First-principles data

trigonal potassium hexafluorotitanate (P-3m1, no. 164)
functional: DFT-r2SCAN
remark: without LO-TO splitting
maximum zone-center phonon frequency (no LO-TO splitting): 605 1/cm
lab value: highest zone-centre phonon = 614 cm⁻¹ (trigonal, powder, Raman and INS)

SiGe (P3m1)
functional: DFT (LDA)
remark: without LO-TO splitting
maximum zone-center phonon frequency (no LO-TO splitting): 415 1/cm
lab value: Si0.5Ge0.5 (diamond-type random alloy, Fd-3m): highest zone-centre phonon = 490 cm⁻¹ (film, 300 K, Raman scattering)

tetragonal In<sub>2</sub>SbS (P4/mmm, no. 123)
functional: HISS
remark: doubtful: the k-mesh, or the interpolation on it, may be too coarse; without LO-TO splitting
maximum zone-center phonon frequency (no LO-TO splitting): 177 1/cm

orthorhombic Ba<sub>2</sub>SrZnS<sub>4</sub> (Cmmm, no. 65)
functional: DFT-PBEsol
remark: without LO-TO splitting
maximum zone-center phonon frequency (no LO-TO splitting): 274 1/cm

trigonal Cd<sub>2</sub>ZnS<sub>2</sub>Te (P3m1, no. 156)
functional: PET-OMAD-S (machine-learned potential)
remark: without LO-TO splitting
maximum zone-center phonon frequency (no LO-TO splitting): 302 1/cm

trigonal NaCuCdS<sub>2</sub> (P3m1, no. 156)
functional: DFT-PBEsol
remark: without LO-TO splitting
maximum zone-center phonon frequency (no LO-TO splitting): 263 1/cm

tetragonal Ga<sub>2</sub>AsS<sub>4</sub> (P4/nnc, no. 126)
functional: DFT-r2SCAN
remark: has imaginary modes; without LO-TO splitting
maximum zone-center phonon frequency (no LO-TO splitting): 407 1/cm

Ni2GeSi (P21)
functional: MACE-MPA-0 (machine-learned potential)
remark: without LO-TO splitting
maximum zone-center phonon frequency (no LO-TO splitting): 339 1/cm

β-YF3-type samarium fluoride
functional: DFT-r2SCAN
remark: without LO-TO splitting
maximum zone-center phonon frequency (no LO-TO splitting): 496 1/cm

cubic Mg<sub>3</sub>NiO<sub>4</sub> (Pm-3m, no. 221)
functional: DFT-r2SCAN
remark: without LO-TO splitting
maximum zone-center phonon frequency (no LO-TO splitting): 539 1/cm

Mg2SnS4 (Pnma)
functional: DFT-r2SCAN
remark: without LO-TO splitting
maximum zone-center phonon frequency (no LO-TO splitting): 398 1/cm
lab value: highest zone-centre phonon = 400 cm⁻¹ (Raman)

orthorhombic Ga<sub>2</sub>VO<sub>4</sub> (Imma, no. 74)
functional: r2SCAN+U
remark: without LO-TO splitting
maximum zone-center phonon frequency (no LO-TO splitting): 687 1/cm

tetragonal Pd<sub>4</sub>Se (P-42<sub>1</sub>c, no. 114), ε_[001] = +3.6%, uniaxial
functional: PET-OMAD-S (machine-learned potential)
remark: without LO-TO splitting
maximum zone-center phonon frequency (no LO-TO splitting): 231 1/cm

trigonal SrGaSb (P3m1, no. 156)
functional: PET-OMat-S+D3(BJ) (machine-learned potential)
remark: without LO-TO splitting
maximum zone-center phonon frequency (no LO-TO splitting): 173 1/cm

rhombohedral gallium oxide (R-3, no. 148)
functional: PET-OMAD-S (machine-learned potential)
remark: without LO-TO splitting
maximum zone-center phonon frequency (no LO-TO splitting): 651 1/cm
lab value: Ga2O3 (monoclinic beta, C2/m): highest zone-centre phonon = 766.7 cm⁻¹ (single crystal, 300 K, Raman scattering)

tetragonal TiPdNiAu (I-4m2, no. 119)
functional: SevenNet-0 (machine-learned potential)
remark: without LO-TO splitting
maximum zone-center phonon frequency (no LO-TO splitting): 190 1/cm

RbPaS3 (Pm-3m)
functional: r2SCAN+rVV10
remark: has imaginary modes; without LO-TO splitting
maximum zone-center phonon frequency (no LO-TO splitting): 291 1/cm

Al2Ir (C2/m)
functional: PET-OMat-S (machine-learned potential)
remark: without LO-TO splitting
maximum zone-center phonon frequency (no LO-TO splitting): 397 1/cm

tetragonal Mo<sub>2</sub>IrRh (P4/mmm, no. 123), biaxial ε<sub>∥</sub> = +1.6%, (001) plane
functional: DFT-HSE06
remark: without LO-TO splitting
maximum zone-center phonon frequency (no LO-TO splitting): 198 1/cm

monoclinic MnSbS<sub>2</sub>Br (C2/m, no. 12)
functional: r2SCAN+rVV10
remark: without LO-TO splitting
maximum zone-center phonon frequency (no LO-TO splitting): 325 1/cm

Ba3ZnIrO6 (C2/c)
functional: PBEsol+U
remark: without LO-TO splitting
maximum zone-center phonon frequency (no LO-TO splitting): 620 1/cm

monoclinic NaSnF<sub>2</sub>Cl (P2<sub>1</sub>/m, no. 11)
functional: DFT-PBEsol
remark: without LO-TO splitting
maximum zone-center phonon frequency (no LO-TO splitting): 421 1/cm

β-aluminum titanate
functional: r2SCANh
remark: without LO-TO splitting
maximum zone-center phonon frequency (no LO-TO splitting): 911 1/cm

monoclinic Cd<sub>2</sub>Ru<sub>3</sub>O<sub>8</sub> (C2/m, no. 12)
functional: MACE-MPA-0 (machine-learned potential)
remark: without LO-TO splitting
maximum zone-center phonon frequency (no LO-TO splitting): 620 1/cm